Simulation summary

| compound | space group | system | functional | remark | result | experiment |
|---|---|---|---|---|---|---|
| Ag2PbMgCl6 | R3 | - | r2SCAN+rVV10 | - | effective hole mass parallel to the ab plane 2.5 m₀; hole effective mass along the c axis 1.9 m₀ | - |
| V2MoO8 | C2/m, no. 12 | - | r²SCAN | - | volume per atom 12.5 Å³/atom | V2MoO8 (Cmm2): volume = 13.18 Å³/atom (diffraction) |
| Y3MgIn3Te8 | R-3m, no. 166 | - | r2SCAN+rVV10 | - | calculated band gap including spin-orbit coupling 0.00 eV | - |
| SrZn6Ga2 | P4/mmm | - | r²SCAN | - | EFG Vzz (Sr) 1.77 ×10²¹ V/m²; EFG asymmetry (Sr) 0.00; Sr quadrupolar coupling constant CQ (absolute value) 13.1 MHz; highest pure quadrupole resonance frequency of strontium 2.18 MHz; EFG Vzz (Ga) 4.38 ×10²¹ V/m²; EFG asymmetry (Ga) 0.00 | - |
| RbMnPaSe3 | Cmcm, no. 63 | - | HSE06 | - | calculated electronic band gap 0.00 eV | - |
| zincite (ZnO) | - | Ti-for-Zn substitution, in the growth that favours it most | r2SCAN with HSE06 band edges | further charges may be stable | formation energy at the VBM for charge state +2 -4.02 eV | - |
| TbPuPBr2 | P3m1, no. 156 | - | r2SCAN+rVV10 | - | abs(ms) on Pu (SOC, no 4f moments) 4.71 μ_B; net spin magnetic moment with spin-orbit coupling, excluding 4f moments 5.37 μB per formula unit | - |
| LaS(100) (Fm-3m)/Ag(100) (Fm-3m) interface | - | - | r2SCAN+rVV10 | - | work of interfacial separation 1.31 J/m²; closest atomic contact across the interface 3.41 Å; contact potential difference -2.25 eV | - |
| ordered W0.5Mo0.5S0.25Se1.75 | P3m1, no. 156 | +1.5% biaxial strain in the (0001) plane, other dimensions held | GLLB-SC | - | me* 0.63 m₀ | - |
| FePtSb6 | C2/m | - | r2SCAN+rVV10 shifted to the HSE06 gap | - | calculated onset–gap separation (E_onset − E_gap) 0.30 eV; direct optical absorption onset E_onset at 10 μm⁻¹ 1.39 eV; direct contribution to the absorption coefficient at 589 nm 48 per μm; limiting efficiency of a 0.5-micrometre-thick solar cell based on the direct absorption spectrum 10.2 % | - |
| LiHfRhGe | F-43m | - | PBEsol | doubtful | harmonic average of the effective mass of holes over crystal directions 0.620 m₀ | - |
| Co2MnNb4Se12 | C2/m | - | r2SCAN+rVV10 | - | centroid of the occupied Se 4p PDOS (EF = 0) -3.36 eV | - |
| La2ScAu4Al3 | P-4m2, no. 115 | - | r²SCAN | - | Au 5d orbital occupancy per atom 9.5; centroid of the occupied Au 5d PDOS (EF = 0) -5.33 eV; Al 3p orbital occupancy per atom 2.4; centroid of the occupied Al 3p PDOS (EF = 0) -2.73 eV | - |
| CuSnF6 | P-1, no. 2 | - | r2SCAN+rVV10 | - | magnetic moment 0.12 μB per atom | - |
| 2H-SiC | - | -4.5% uniaxial strain along [0001] | SevenNet-0 (machine-learned potential) | - | volume per atom 10.2 Å³/atom | unstrained SiC (P63mc): volume = 10.34 Å³/atom (diffraction) |
| YLu2F3Br6 | C2/m, no. 12 | -1% uniaxial strain along [001] | HSE06+D3(BJ) | - | min. optical phonon freq. at Γ (imag. as negative) 41.36 cm-1 | - |
| AgPdRhF6 | P4_2nm, no. 102 | - | r2SCAN and HSE06 | has imaginary modes | ion-clamped dielectric constant 3.37; refractive index n 1.84; birefringence Δn 0.035; below-bandgap Fresnel reflectance 0.087; electronic dipole polarizability 13.4 Å³ per formula unit; highest infrared-active longitudinal optical mode frequency 537 cm-1 | - |
| Pd8AlGe2 | Immm, no. 71 | - | r²SCAN | - | CIE 1976 lightness 82; CIELAB a* 0.00; b* 2; CIELAB chroma C* 2 | - |
| Co2AlB2 | P4/mbm, no. 127 | - | r²SCAN | - | EFG Vzz (Co) 6.09 ×10²¹ V/m²; EFG asymmetry (Co) 0.64; Co quadrupolar coupling constant CQ (absolute value) 61.9 MHz; highest pure quadrupole resonance frequency of cobalt 12.7 MHz; EFG Vzz (Al) 0.27 ×10²¹ V/m²; EFG asymmetry (Al) 0.73 | - |
| PtP2S6 | C2, no. 5 | - | r2SCAN and r2SCAN+rVV10 | - | refractive index for light polarized at θ = 1° from z and φ = 0° from x 2.285; refractive index for light polarized at θ = 89° from z and φ = 180° from x 3.158; refractive index for light polarized along the b axis 3.173 | - |
| Sr2Eu(PO4)2 | R-3m | - | r²SCAN | - | EFG Vzz (Sr) -4.45 ×10²¹ V/m²; EFG asymmetry (Sr) 0.00; Sr quadrupolar coupling constant CQ (absolute value) 32.8 MHz; highest pure quadrupole resonance frequency of strontium 5.47 MHz; EFG Vzz (Eu) -22.9 ×10²¹ V/m²; EFG asymmetry (Eu) 0.00 | - |
| PtOF2 | - | sheet | N12-SX | - | calculated widest band gap in the vicinity of the Fermi level 2.599 eV; calculated ε(lowest unoccupied) − ε(highest occupied) 2.599 eV | - |
| CuO | F-43m | +2.4% uniaxial strain along [110], other dimensions held | PBEsol | - | min. optical phonon freq. at Γ (imag. as negative) 299.1 cm-1 | - |
| TaRuNiCu | Pmmm, no. 47 | -2.4% biaxial strain in the (001) plane, other dimensions held | LAK | - | DOS within ~0.2 eV of EF 0.182 states/eV per atom; mean Fermi velocity ⟨vF⟩ 4.348 10⁵ m/s | - |